Computed values

Calculations on BiSnSe3 [P21/m] with r2SCAN+rVV10 yield a principal component of the electric field gradient at the bismuth site of 4.86 ×10²¹ V/m², a bismuth electric field gradient (EFG) asymmetry parameter of 0.32, a size of the Bi NMR quadrupolar coupling CQ of 49.6 MHz, a Bi NQR frequency ν_NQR (highest line) of 8.19 MHz, a principal component of the electric field gradient at the tin site of 1.25 ×10²¹ V/m² and a tin electric field gradient (EFG) asymmetry parameter of 0.94.

Calculations on Ce6CO5 [C2/m, monoclinic] with DFT (r2SCAN) yield a principal component of the electric field gradient at the carbon site of -0.06 ×10²¹ V/m² and a carbon electric field gradient (EFG) asymmetry parameter of 0.58.

Calculations on RbAsCl6 [F-43m, cubic] with r2SCAN+rVV10 yield a principal component of the electric field gradient at the rubidium site of 0.00 ×10²¹ V/m², a principal component of the electric field gradient at the arsenic site of 0.00 ×10²¹ V/m², a principal component of the electric field gradient at the chlorine site of 29.9 ×10²¹ V/m², a chlorine electric field gradient (EFG) asymmetry parameter of 0.13, a size of the Cl NMR quadrupolar coupling CQ of 59.0 MHz and a Cl NQR frequency ν_NQR (highest line) of 29.6 MHz.

Calculations on Y2RuAg [P4/mmm, tetragonal] with DFT (r2SCAN) yield a principal component of the electric field gradient at the yttrium site of -0.36 ×10²¹ V/m², an yttrium electric field gradient (EFG) asymmetry parameter of 0.00, a principal component of the electric field gradient at the ruthenium site of 4.36 ×10²¹ V/m², a ruthenium electric field gradient (EFG) asymmetry parameter of 0.00, a size of the Ru NMR quadrupolar coupling CQ of 48.5 MHz and a Ru NQR frequency ν_NQR (highest line) of 14.5 MHz.

With DFT (r2SCAN), we obtain for Ba5SrAg3 [C2/m] a principal component of the electric field gradient at the strontium site of 5.80 ×10²¹ V/m², a strontium electric field gradient (EFG) asymmetry parameter of 0.33, a size of the Sr NMR quadrupolar coupling CQ of 42.8 MHz and a Sr NQR frequency ν_NQR (highest line) of 7.07 MHz.

With DFT (r2SCAN), we obtain for ScPd6Ag [P4/mmm, tetragonal] a principal component of the electric field gradient at the scandium site of -0.43 ×10²¹ V/m², a scandium electric field gradient (EFG) asymmetry parameter of 0.00, a size of the Sc NMR quadrupolar coupling CQ of 2.27 MHz, a Sc NQR frequency ν_NQR (highest line) of 0.487 MHz, a principal component of the electric field gradient at the silver site of 0.37 ×10²¹ V/m² and a silver electric field gradient (EFG) asymmetry parameter of 0.00.

With DFT (r2SCAN), we obtain for SrSO4 [P6422, hexagonal] a principal component of the electric field gradient at the strontium site of -5.30 ×10²¹ V/m², a strontium electric field gradient (EFG) asymmetry parameter of 0.78, a size of the Sr NMR quadrupolar coupling CQ of 39.1 MHz, a Sr NQR frequency ν_NQR (highest line) of 6.18 MHz, a principal component of the electric field gradient at the sulfur site of -0.119 ×10²¹ V/m² and a sulfur electric field gradient (EFG) asymmetry parameter of 0.16. Experimentally, SrSO4 (Pnma) has a field gradient asymmetry of 0.7 (for Sr, by solid-state NMR, on a powder), a quadrupole coupling of 28.3 MHz (for Sr, for ⁸⁷Sr, by solid-state NMR, on a powder) and a field gradient asymmetry of 0.84 (for S, give or take 0.1, by solid-state NMR).

With r2SCAN+rVV10, we obtain for Ba6PdSb2 [P-62m, hexagonal] a principal component of the electric field gradient at the palladium site of 11.7 ×10²¹ V/m², a palladium electric field gradient (EFG) asymmetry parameter of 0.00, a size of the Pd NMR quadrupolar coupling CQ of 186 MHz, a Pd NQR frequency ν_NQR (highest line) of 55.8 MHz, a principal component of the electric field gradient at the antimony site of -1.61 ×10²¹ V/m² and an antimony electric field gradient (EFG) asymmetry parameter of 0.00.